[DFT-PBEsol] Cd3HgS4 [Cm]: Cd–neighbour distance averaged over the 4 closest atoms = 2.528 Å, Hg–neighbour distance averaged over the 4 closest atoms = 2.546 Å
[PET-OMAD-S (machine-learned potential)] antifluorite Mg2Ge [Fm-3m]: G_Hill = 35.30 GPa, VRH-averaged elastic modulus E = 85.24 GPa, elastic constant C11 = 95.55 GPa, elastic constant C12 = 25.04 GPa, elastic constant C44 = 35.34 GPa, ν_VRH = 0.207 [measured: shear modulus 46.8 GPa (Voigt average from measured stiffnesses), C11 117.9 GPa (sound velocities), C12 23 GPa (single crystal, 298 K, adiabatic), C44 47 GPa (single crystal, 298 K, adiabatic)]
[DFT (r2SCAN)] RbIrSeS [P3m1]: density = 7.03 g cm⁻³, cohesive energy = 4.11 eV/atom
[DFT (r2SCAN)] Cr3Si-type Ti3Pt: intrinsic resistivity at 300 K = 91.2 μΩ·cm
[DFT-PBEsol] α-AlF3, at 5 GPa: V/N = 9.9 Å3/atom [measured: AlF3 (R-3c) at ambient pressure: volume 10.92 Å³/atom (diffraction)]
[PBEsol+DMFT at 600 K with a fixed double counting, paramagnetic] Co2FeAl [I4/mmm], double counting: fixed, kelvin: 600: energy gap from paramagnetic DMFT = 0.0 eV, largest long-lived local moment along one axis in paramagnetic DMFT = 2.5 Bohr magnetons, largest unscreened (instantaneous) local moment along one axis within DMFT = 2.74 Bohr magnetons
[HSE06@PBE] GaTaO4 (110) [I41/amd], thickness t = 9.1 Å: calculated minimum direct energy gap = 5.125 eV
[r2SCAN+rVV10] LiCu2VS4 [P-42m]: density = 3.14 g cm⁻³, decomposition energy (negative if stable) = 10 meV per atom, cohesive energy = 4.27 eV/atom
[PBEsol with the coupling to phonons] LuAu4 [I4/m]: Sommerfeld constant γ = 3.81 mJ/(mol K²)
[optB86b-vdW] La2TeI2 [R-3m]: density = 5.74 g cm⁻³, Fermi-level density of states = 0.55 per eV per atom
[hybrid DFT (HSE06)] Cs2ReCl4F2 [C2/m]: calculated energy gap = 3.00 eV
[a hybrid's calculation of manganese's light (HSE06 ΔSCF on r2SCAN+U's structure, scaled to measurement)] Ac2ZnGeO6 [Fm-3m]: Eem(Mn²⁺) = 1.75 eV
[r2SCAN+rVV10] La3CO2I3 [C2/m]: V/N = 26.6 Å3/atom
[r2SCAN+rVV10] Co3CrO4(OH)4 [R3m]: net spin moment = 0.00 μB per atom
[DFT (r2SCAN)] NaCuIn2S4 [I-42m]: V/N = 23.7 Å3/atom
[DFT (r2SCAN)] Ca2Al3Si4 [Cmc21]: density = 2.70 g cm⁻³, decomposition energy (negative if stable) = 194 meV per atom, cohesive energy = 3.91 eV/atom, Fermi-level density of states = 0.33 per eV per atom
[DFT-PBEsol] GdYH2O4 [Pm] (remark: doubtful): hole effective mass (harmonic mean over directions) = 1.874 m_0
[LAK] GeSnC2 [P-4m2]: V/N = 14.4 Å3/atom
[r2SCAN with independent particles and HSE06's gap, at long wavelengths] CsRbBr6 [P21/m]: independent-particle birefringence Δn in the long-wavelength limit = 0.624, index of refraction n(λ → ∞) at the independent-particle level = 2.00
[DFT (r2SCAN)] B1 ScSb: DOS within ~0.2 eV of EF = 0.145 states/eV per atom, intraband plasma frequency ωp (isotropic average) = 2.629 eV, direction-averaged resistivity scaling figure of merit (ρ0λ) = 49.85 10⁻¹⁶ Ω m²
[DFT-PBEsol] trigonal Te, uniaxial strain ε = +2.25% along [1-100]: lowest q = 0 optical phonon frequency ν_opt (minus sign if imaginary) = 80.18 cm⁻¹
[DFT (r2SCAN)] TbNbO4 [I41/amd]: enthalpy of formation = -3.36 eV/atom
[DFT-PBE] LiCa2Ga [Fm-3m]: net spin moment = 0.00 μB per atom
[r2SCAN+rVV10] NaAgIn4Bi [P4/mmm]: enthalpy of formation = -0.10 eV/atom